The atomic electron affinity of bromine is 3.36 eV.

The atomic electron affinity of krypton is not positive, as its atom forms no stable anion.

In the gas phase, rubidium has an atomic electron affinity of 0.49 eV as a free atom.

For strontium, the atomic electron affinity is 0.052 eV.